Calculated properties

Compound  Space group  Functional  Constant-volume heat capacity at 50 K [J/(mol K)]  Constant-volume heat capacity at 100 K [J/(mol K)]  Constant-volume heat capacity at 200 K [J/(mol K)]  Constant-volume heat capacity at 298 K [J/(mol K)]  Constant-volume heat capacity at 600 K [J/(mol K)]  Constant-volume heat capacity at 1000 K [J/(mol K)]  observed
MoHfSi  #62  DFT (r2SCAN)  14.1  36.6  58.8  66.6  72.6  74.1  -
Sc3LaS6  #11  DFT (r2SCAN)  42  125  203  227  243  247  -
ScSnMoO6  P42nm  r2SCAN+U  17.1  59.4  129.6  167.4  207.0  217.8  -
PbSe  #8  r2SCAN+rVV10  29.8  42.4  47.8  49.0  49.6  49.8  PbSe (Fm-3m): heat capacity = 50.61 J/(mol K) (298.15 K)
Ca4TbO10B3  #8  DFT (r2SCAN)  47  133  248  308  392  425  -
TlCu(CO3)(OH)  #176  r2SCAN+rVV10  40.8  72.0  107.2  129.6  164.8  180.8  -
ZrCl4  P2/c  r2SCAN+rVV10  44.5  77.5  105.5  115.0  122.0  124.0  heat capacity = 119.8 J/(mol K) (298.15 K, evaluated compilation)
Ag2Se  Pnma  DFT (r2SCAN)  45.0  64.2  71.7  73.5  74.4  74.7  Ag2Se (P212121): heat capacity = 81.8 J/(mol K) (298 K)
GdNaCl4  #2  r2SCAN+rVV10  51.6  102.0  133.8  142.2  147.6  148.8  -
CoYF5  #15  r2SCAN+U  32.9  79.8  130.2  150.5  168.0  172.2  -
In2Mg6N  #225  DFT (r2SCAN)  52.2  122.4  183.6  203.4  218.7  222.3  -
pyrochlore Pt2Y2O7  -  DFT (r2SCAN)  26  78  157  205  253  266  -
Eu4OBr6  P63mc  r2SCAN+rVV10  143  217  254  264  272  274  -
ScFe2BiO6  #146  r2SCAN+U  28  80  161  200  235  244  -
ZrAg2Fr2Se4  #21  r2SCAN+rVV10  123.3  178.2  209.7  216.9  222.3  224.1  -
CaBiCuS3  P21/m  DFT (r2SCAN)  49.8  99.0  132.6  141.6  147.6  148.8  -
Bi2W3O16Te2  #15  DFT (r2SCAN)  99  212  359  437  529  557  -
PtSnSe  Pca21  DFT (r2SCAN)  23.1  51.0  67.5  71.4  73.8  74.4  -
AlNa3P2  #72  DFT (r2SCAN)  35.4  82.2  123.6  136.2  146.4  148.2  -
W(PO4)F  C2/c  r2SCAN+U  21.0  50.4  92.4  117.6  152.6  165.9  -
NdCsO2  #194  DFT (r2SCAN)  28.4  54.0  80.0  89.6  97.2  98.8  -
RbVS2O8  #148  r2SCAN+U  44  94  155  196  257  282  -
Cs3OBr  #194  r2SCAN+rVV10  80.0  103.5  117.5  121.0  124.0  124.5  -
K3Nb3O6(BO3)2  P31m  DFT (r2SCAN)  74  180  300  362  446  476  -
LiSr3Be3(BO3)3F4  R3m  DFT (r2SCAN)  60  159  290  373  492  540  -
CdHgTe2  #8  r2SCAN+rVV10  57.6  83.6  95.2  97.6  99.2  99.6  -
ZnCdO2  #31  DFT (r2SCAN)  22.4  41.6  68.8  82.4  94.8  98.0  -
TmPS  #62  DFT (r2SCAN)  16.2  38.1  60.3  67.5  72.9  74.1  -
Ir2TiAl  I4/mmm  DFT (r2SCAN)  23.6  54.8  82.4  91.2  97.6  98.8  -
NdLiP4O12  #15  DFT (r2SCAN)  43  110  214  281  380  419  -
L21 InAg2Dy  -  DFT (r2SCAN)  57.2  84.8  95.6  98.0  99.2  99.6  -
SrP3  #12  DFT (r2SCAN)  22.8  49.2  76.8  87.6  96.4  98.4  -